Calculated properties

AgCu2SbS4 (I-42m) was studied in r2SCAN+rVV10 (remark: without scattering by electrons), where its lattice thermal conductivity κa at 300 K from r2SCAN BTE calculations equals 1.41 W/(m K), its κL along b at 300 K (r2SCAN, phonon BTE) equals 1.41 W/(m K), its phonon thermal conductivity along the c axis at 300 K from r2SCAN Boltzmann transport calculations equals 1.06 W/(m K), its κL (avg., isotopically pure, 300 K, r2SCAN-BTE) equals 1.30 W/(m K) and its phonon thermal conductivity κph in the direction where it is highest, from the Boltzmann equation with r2SCAN at 300 K equals 1.41 W/(m K).
Within r²SCAN, MgZn4S5 (P3m1) is found to have a lattice thermal conductivity κa at 300 K from r2SCAN BTE calculations of 22.96 W/(m K), a κL along b at 300 K (r2SCAN, phonon BTE) of 22.96 W/(m K), a phonon thermal conductivity along the c axis at 300 K from r2SCAN Boltzmann transport calculations of 13.07 W/(m K), a r2SCAN BTE mean free path Λ50 at 50% thermal conductivity accumulation at 300 K of 245.8 nm, a κL (avg., isotopically pure, 300 K, r2SCAN-BTE) of 20.64 W/(m K) and a fractional four-phonon contribution to the inverse lifetime of heat-carrying phonons at 300 K from Boltzmann transport theory at the r2SCAN level of 11.5 %.
Cu2InGaTe4 (I-4) was studied in r2SCAN+rVV10, where its lattice thermal conductivity κa at 300 K from r2SCAN BTE calculations equals 8.75 W/(m K), its κL along b at 300 K (r2SCAN, phonon BTE) equals 8.75 W/(m K), its phonon thermal conductivity along the c axis at 300 K from r2SCAN Boltzmann transport calculations equals 8.17 W/(m K), its r2SCAN BTE mean free path Λ50 at 50% thermal conductivity accumulation at 300 K equals 158.7 nm, its κL (avg., isotopically pure, 300 K, r2SCAN-BTE) equals 8.68 W/(m K) and its fractional four-phonon contribution to the inverse lifetime of heat-carrying phonons at 300 K from Boltzmann transport theory at the r2SCAN level equals 15.7 %.
Within r²SCAN, HfOS (P213) is found to have a lattice thermal conductivity κa at 300 K from r2SCAN BTE calculations of 9.01 W/(m K), a κL along b at 300 K (r2SCAN, phonon BTE) of 9.01 W/(m K), a phonon thermal conductivity along the c axis at 300 K from r2SCAN Boltzmann transport calculations of 9.01 W/(m K), a r2SCAN BTE mean free path Λ50 at 50% thermal conductivity accumulation at 300 K of 56.9 nm, a κL (avg., isotopically pure, 300 K, r2SCAN-BTE) of 9.09 W/(m K) and a fractional four-phonon contribution to the inverse lifetime of heat-carrying phonons at 300 K from Boltzmann transport theory at the r2SCAN level of 2.4 %.
Within r²SCAN, LiAg3O4 (P-43n) (remark: without scattering by electrons; metallic, and in good metals electrons carry most of the heat; the lattice part leaves out scattering by electrons, so may be too high) is found to have a lattice thermal conductivity κa at 300 K from r2SCAN BTE calculations of 7.07 W/(m K), a κL along b at 300 K (r2SCAN, phonon BTE) of 7.07 W/(m K), a phonon thermal conductivity along the c axis at 300 K from r2SCAN Boltzmann transport calculations of 7.07 W/(m K), a κL (avg., isotopically pure, 300 K, r2SCAN-BTE) of 7.11 W/(m K) and a phonon thermal conductivity κph in the direction where it is highest, from the Boltzmann equation with r2SCAN at 300 K of 7.07 W/(m K).
Within r2SCAN+rVV10, platinum disulfide (PtS2) (P-3m1) is found to have a lattice thermal conductivity κa at 300 K from r2SCAN BTE calculations of 126.77 W/(m K), a κL along b at 300 K (r2SCAN, phonon BTE) of 126.77 W/(m K), a phonon thermal conductivity along the c axis at 300 K from r2SCAN Boltzmann transport calculations of 4.18 W/(m K), a r2SCAN BTE mean free path Λ50 at 50% thermal conductivity accumulation at 300 K of 191.2 nm, a κL (avg., isotopically pure, 300 K, r2SCAN-BTE) of 88.11 W/(m K) and a fractional four-phonon contribution to the inverse lifetime of heat-carrying phonons at 300 K from Boltzmann transport theory at the r2SCAN level of 3.9 %. Experimentally, PtS2 (P-3m1) has a thermal conductivity of 85.6 W/(m K) (film, 4 nm, in the basal plane, 295 K, optothermal Raman).
wurtzite-stannite Cu2CdGeS4 (Pmn21) was studied in r2SCAN+rVV10, where its lattice thermal conductivity κa at 300 K from r2SCAN BTE calculations equals 4.93 W/(m K), its κL along b at 300 K (r2SCAN, phonon BTE) equals 3.59 W/(m K), its phonon thermal conductivity along the c axis at 300 K from r2SCAN Boltzmann transport calculations equals 4.57 W/(m K), its r2SCAN BTE mean free path Λ50 at 50% thermal conductivity accumulation at 300 K equals 137.0 nm, its κL (avg., isotopically pure, 300 K, r2SCAN-BTE) equals 4.42 W/(m K) and its fractional four-phonon contribution to the inverse lifetime of heat-carrying phonons at 300 K from Boltzmann transport theory at the r2SCAN level equals 18.0 %.
Within r2SCAN+rVV10, GaAl2Sb3 (Cc) is found to have a lattice thermal conductivity κa at 300 K from r2SCAN BTE calculations of 42.12 W/(m K), a κL along b at 300 K (r2SCAN, phonon BTE) of 40.14 W/(m K), a phonon thermal conductivity along the c axis at 300 K from r2SCAN Boltzmann transport calculations of 39.51 W/(m K), a r2SCAN BTE mean free path Λ50 at 50% thermal conductivity accumulation at 300 K of 1194.0 nm, a κL (avg., isotopically pure, 300 K, r2SCAN-BTE) of 41.57 W/(m K) and a fractional four-phonon contribution to the inverse lifetime of heat-carrying phonons at 300 K from Boltzmann transport theory at the r2SCAN level of 18.3 %.
Within r²SCAN, rock-salt scandium nitride (Fm-3m) is found to have a lattice thermal conductivity κa at 300 K from r2SCAN BTE calculations of 39.35 W/(m K), a κL along b at 300 K (r2SCAN, phonon BTE) of 39.35 W/(m K), a phonon thermal conductivity along the c axis at 300 K from r2SCAN Boltzmann transport calculations of 39.35 W/(m K), a r2SCAN BTE mean free path Λ50 at 50% thermal conductivity accumulation at 300 K of 46.0 nm, a κL (avg., isotopically pure, 300 K, r2SCAN-BTE) of 39.36 W/(m K) and a fractional four-phonon contribution to the inverse lifetime of heat-carrying phonons at 300 K from Boltzmann transport theory at the r2SCAN level of 5.3 %. Measurements on ScN (Fm-3m) find a thermal conductivity of 27.9 W/(m K) (cubic).